DFT results

## HfTaN2 [P-3m1, no. 164]
r²SCAN results
calculated band-gap energy: 0.00 eV

## CaPtSi [P2_13, no. 198]
r²SCAN results
atomic volume: 21.3 Å3/atom

## Ti2NbAu [P42/mmc]
r2SCAN+rVV10 results
width of the photon-energy interval showing hyperbolic behaviour: 0.00 eV
chroma: 6
lightness in CIE L*a*b* colour space: 84
redness (a*): 0.00
CIE b*: 6
minimum plasma energy over polarizations: 2.71 eV

## AgLaOTe [P4/nmm, no. 129]
r2SCAN+rVV10 results
net spin moment: 0.00 μB/atom

## BP [P-6m2]
PBEsol results
atomic volume: 10.2 Å3/atom
lab value: BP (F-43m): volume = 11.77 Å³/atom (diffraction)

## CoNi7 [P4/mmm]
PBE results
largest site-resolved magnetic moment: 1.81 Bohr magnetons
volume magnetization μ_0M: 0.83 T
absolute spin polarisation at the Fermi level: 77 %
lowest energy among non-FM spin configurations, referenced to FM: 66 meV per magnetic atom

## hexagonal MgB2, -1.5% strain applied along the [11-20] axis
r²SCAN results
electron-phonon coupling constant λ: 0.666
mean free path of electrons at 300 K: 18.94 nm
lab value: unstrained MgB2 (P6/mmm): electron–phonon coupling constant = 0.89 (polycrystal, 87.7% dense, by McMillan's formula, McMillan formula with Tc = 39 K)

## KLuZnPo3 [Cmcm, no. 63]
r2SCAN+rVV10 results
m_h* along the heaviest direction: 1.47 m₀
splitting between the top two valence bands at the VBM: 0.23 eV
smallest splitting between the lowest and next conduction bands near the conduction band minimum: 0.52 eV
minimum energy spacing between the highest and second-highest valence bands near the band edge: 0.12 eV